Computed values

When HgZrF6 (Fm-3m) is calculated with r2SCAN meta-GGA, the bulk over shear modulus is 5.01, the longitudinal sound speed is 4.61 km/s, the transverse sound speed is 1.83 km/s, the mean sound speed is 2.08 km/s, the Debye temperature is 228 K and the minimum lattice thermal conductivity is 0.63 W/(m K).

We ran r2SCAN meta-GGA on the calcium cobalt platinum germanide Ca2CoPt4Ge3 (No. 115) and found that its mean Bader basin volume (Ca) is 13.2 Å³, its mean Bader basin volume (Co) is 13.0 Å³, its mean Bader basin volume (Pt) is 23.7 Å³ and its mean Bader basin volume (Ge) is 16.0 Å³.

When an indium monovacancy in In2GeS4 (No. 62) (site 4c at 0.12 0.25 0.64, in the growth that favours it most) is calculated with r²SCAN with HSE06 band edges, the formation energy with Fermi level at valence band top (charge +1) is 2.25 eV, the formation energy with Fermi level at valence band top (charge -1) is 2.52 eV and the formation energy with Fermi level at valence band top (charge -3) is 3.54 eV.

We ran rev-vdW-DF2 on HfAu3 (Pmmn) and found that its volume is 18.0 Å³ per atom.

When p-type conduction in Cu2CdGeTe2S2 (No. 42) is calculated with r²SCAN+SOC (remark: The undoped crystal's own electrons and holes change the coefficient by 10 μV/K or more up to 10¹⁸ per cm³ at 300 K, up to 10¹⁹ at 600 K and up to 10²⁰ at 900 K, and the second set's often at heavier doping and lower temperature too. Those values, of which some even have their sign reversed, hang on the gap, and on giving electrons and holes the same relaxation time. r2SCAN usually makes a gap too narrow. HSE06 gives these bands a gap of 0.72 eV), the highest power factor over relaxation time (with a coefficient of at least 100 microvolt per K, 300 K) is 16 ×10¹⁰ W/(m K² s).

We ran r2SCAN meta-GGA on Nb4GeC3 (P63/mmc) and found that its shear modulus is 132 GPa, its Young's modulus is 335 GPa, its Poisson ratio is 0.27, its density is 7.78 g/cm³, its hydrostatic bulk modulus is 237 GPa and its universal anisotropy index is 0.31.

When the zinc gold fluoride ZnAuF5 (No. 2) is calculated with r2SCAN meta-GGA, the bulk over shear modulus is 1.95, the longitudinal sound speed is 3.29 km/s, the transverse sound speed is 1.82 km/s, the mean sound speed is 2.03 km/s, the Debye temperature is 251 K and the minimum lattice thermal conductivity is 0.67 W/(m K).

When CdI2-type SiS2 (No. 164) (+0.75% uniaxial strain along [11-20]) is calculated with HSE06+D3(BJ), the lowest optical phonon at the zone centre (negative if imaginary) is 249.7 cm⁻¹.

When the Ca-Cu-Sn compound CaCu2Sn2 (No. 63) is calculated with SevenNet-0 (machine-learned potential), the lowest optical phonon at the zone centre (negative if imaginary) is -40.23 cm⁻¹.

We ran r²SCAN with HSE06 band edges on a fluorine monovacancy in strontium magnesium fluoride SrMgF4 (No. 36) (site 4a at 0 0.47 0.39, in the growth that favours it most) and found that its formation energy with Fermi level in mid gap is -1.81 eV.

When KClO3 (No. 62) is calculated with r²SCAN+SOC, the r2SCAN gap with the coupling is 6.09 eV. Experiment gives KClO3 (P21/m) a band gap of 8.0 eV (reflection and photoemission yield spectra).

When the GaAsSb (75% Sb)–AlAs heterointerface grown on In0.28Al0.72As(001) is calculated with HSE06+SOC, the electron barrier from the first layer into the second is -0.171 eV, the hole barrier from the first layer into the second is 1.28 eV, the computed first layer's gap is 0.695 eV and the computed second layer's gap is 1.80 eV.

When ZnSnAsP (No. 9) is calculated with HSE06+SOC, the undoped conductivity over relaxation time (best conducting, 600 K) is 4.9e-05 ×10¹⁸ per Ω m s, the undoped conductivity over relaxation time (best conducting, 900 K) is 0.0039 ×10¹⁸ per Ω m s, the undoped conductivity over relaxation time (second, 600 K) is 4e-05 ×10¹⁸ per Ω m s, the undoped conductivity over relaxation time (second, 900 K) is 0.0033 ×10¹⁸ per Ω m s, the undoped conductivity over relaxation time (third, 600 K) is 3.5e-05 ×10¹⁸ per Ω m s and the undoped conductivity over relaxation time (third, 900 K) is 0.0029 ×10¹⁸ per Ω m s.

We ran r²SCAN+rVV10 with HSE06 band edges on the LiCl(100) [Fm-3m]/TeO3(01-12) [R-3c] interface and found that its valence offset (film less substrate) is 2.49 eV and its conduction offset (film less substrate) is 7.24 eV.

We ran r2SCAN meta-GGA on the Pr-Pd-Al compound PrPdAl (No. 189) and found that its states at the Fermi level is 0.59 per eV per atom.

When Heusler DyPd2Sn is calculated with r2SCAN meta-GGA, the volume is 19.1 Å³ per atom. Measurements on DyPd2Sn (Fm-3m) find a volume of 18.97 Å³/atom (diffraction).

When Ru2CrAl (P4/mmm) is calculated with r2SCAN meta-GGA, the states at the Fermi level is 0.44 per eV per atom.

We ran DFT (PBEsol) on the Ir-Co-Cu-Al compound IrCo2Cu2Al (No. 44) (at 3 GPa) and found that its magnetic moment is 0.44 μB per atom.

When bixbyite Nd2O3 is calculated with r2SCAN meta-GGA, the strongest infrared line is 253 cm-1, the strongest infrared line's intensity is 1805 km/mol, the total infrared intensity is 4313 km/mol and the highest polar longitudinal frequency is 567 cm-1.

When the Ba-Sr compound Ba3Sr (No. 187) is calculated with DFT (PBEsol), the formation energy is 0.01 eV per atom.

When electrons in BiRe2O6 (C2/c) is calculated with r²SCAN+SOC (remark: The undoped crystal's own electrons and holes change the coefficient by 10 μV/K or more up to 10²¹ per cm³ at 300 K, up to 10²¹ at 600 K and up to 10²¹ at 900 K, and the second set's often at heavier doping and lower temperature too. Those values hang on the overlap, and on giving electrons and holes the same relaxation time. r2SCAN can close a real gap. HSE06 gives these bands no gap), the highest power factor over relaxation time (300 K) is 1.1 ×10¹⁰ W/(m K² s), the highest power factor over relaxation time (600 K) is 1.6 ×10¹⁰ W/(m K² s) and the highest power factor over relaxation time (900 K) is 0.95 ×10¹⁰ W/(m K² s).

When the lanthanum yttrium aluminum oxide La3YAl2O9 (No. 156) is calculated with HSEsol, the computed band gap is 3.65 eV.

We ran r²SCAN+D3(BJ)-ATM on the (001) facet of barium indium oxide Ba2In2O5 (No. 12) (11.9 Å film) and found that its surface ionization energy is 4.90 eV.

We ran HSE06 hybrid DFT on AlMoO(PO4)2 (No. 130) and found that its computed band gap is 3.47 eV.

We ran r2SCAN meta-GGA on the (001) beta-V3S surface (terminated by VS over 2 V) and found that its work function is 3.80 eV.

When Ba2InSn8 (P-1) is calculated with r2SCAN meta-GGA, the formation energy is -0.29 eV per atom.

When the indium tantalum oxide InTa3O9 (No. 62) is calculated with r2SCAN meta-GGA, the mean Bader basin volume (In) is 11.7 Å³, the mean Bader basin volume (Ta) is 8.9 Å³ and the mean Bader basin volume (O) is 12.1 Å³.

When ZrGa2 (I41/amd) is calculated with r2SCAN meta-GGA, the absorption of a small sphere in water (400 to 700 nm) is 11 μm²/μm³ and the absorption of a small sphere in water (700 to 1350 nm) is 4.9 μm²/μm³.

We ran r2SCAN meta-GGA on the barium rhodium boride BaRh6B4 (No. 191) and found that its density is 8.38 g/cm³, its energy above competing phases is 56 meV/atom, its cohesive energy is 5.83 eV/atom and its states at Fermi level is 0.26 per eV per atom.

We ran r2SCAN meta-GGA on La3HgO2 (C2/m) and found that its formation energy is -2.21 eV per atom.

When ScZn2Al (Amm2) is calculated with r2SCAN meta-GGA, the formation energy is -0.35 eV per atom.

We ran r2SCAN meta-GGA on YScSiO5 (No. 15) and found that its shear modulus is 71 GPa and its Young's modulus is 179 GPa.